First-principles data

Crystal, Space group, lab value, Functional, Result
Ti4VGa5, P4/mmm, -, r²SCAN, plasma frequency 3.23 eV; √⟨v_F²⟩ 3.38 ×10⁵ m/s; ρ0 × λ 17.3 ×10⁻¹⁶ Ω m²; plasma frequency along the direction where it is lowest 2.52 eV; maximum plasma energy ħω_p 3.53 eV; product of resistivity and electron mean free path along the most favourable axis 14.6 ×10⁻¹⁶ Ω m²
Ba3Mg7Zn2, R-3m, -, r²SCAN, reflectivity at 450 nm 62 %; reflectivity at 550 nm 62 %; reflectivity at 633 nm 64 %; reflectivity at 650 nm 65 %
Sr2Cu2SiGe3, Amm2, -, LAK, computed band gap 0.00 eV
Tl2SrTa2O7, I4/mmm, -, r²SCAN, hole effective mass in the ab plane 1.0 m0; hole effective mass along c 9.9 m0
rutile-type CoF2, -, "ordered moment 2.57 μB (for Co, at a low temperature)", PBE0, site-resolved spin magnetic moment of Co 2.65 μ_B
HfTi2IrAu2Al3, Amm2, -, r²SCAN, "unscreened Drude plasma energy 2.58 eV; minimum principal-axis bare plasma energy ħω_p,min 1.96 eV; lowest plasmon energy 15.60 eV; localized surface plasmon resonance quality factor −ε1/ε2 at 633 nm 0.01; solar energy absorption of an opaque layer 45 %; luminous transmittance T_lum for a 10 nm thin film 24 %"
Ca6SeTe2S3, C2, -, PET-OMAD-S (machine-learned potential), Hill-averaged shear modulus GH 32.42 GPa; polycrystalline Young's modulus (Hill) 79.82 GPa; ω_max(Γ) of the simulation cell 259.6 cm⁻¹; ΔH_mix relative to Ca6SeTe5 (C2/m) and Ca6SeS5 (C2/m) 42.53 meV/atom; Voigt-Reuss-Hill Poisson ratio ν_VRH 0.231; longitudinal sound speed in the polycrystalline material 5.067 km/s
Na2Li2RhO4, C2/m, -, r²SCAN shifted to the HSE06 gap, long-wavelength index of refraction 2.20; electronic contribution to the dielectric constant 4.82; index of refraction n for 589 nm light 1.97; Δn (long-wavelength limit) 0.500; birefringence at a wavelength of 589 nm 0.392; direct-transition absorption onset at α = 1 × 10⁴ cm⁻¹ 1.73 eV
CoNiV2As4, P-3m1, -, r²SCAN, volume per atom 14.5 Å3/atom
Si2Te3S, Cm, -, HSE06 with spin–orbit coupling, "undoped electrical conductivity over relaxation time along the best-conducting direction at 900 K 0.0022 ×10¹⁸ per Ω m s; undoped electrical conductivity normalised by relaxation time τ (second principal axis, 900 K) 0.0013 ×10¹⁸ per Ω m s; undoped electrical conductivity normalised by relaxation time τ (third principal axis, 900 K) 0.0012 ×10¹⁸ per Ω m s"
SrFeO2Cl, C2/m, -, r²SCAN+U shifted to the HSE06 gap, long-wavelength index of refraction 1.85; electronic contribution to the dielectric constant 3.44; index of refraction n for 589 nm light 1.91; Δn (long-wavelength limit) 0.109; birefringence at a wavelength of 589 nm 0.140; Abbe's number 22
Mg3Sn3S4Se2, P3m1, -, r²SCAN, E_f -0.96 eV atom⁻¹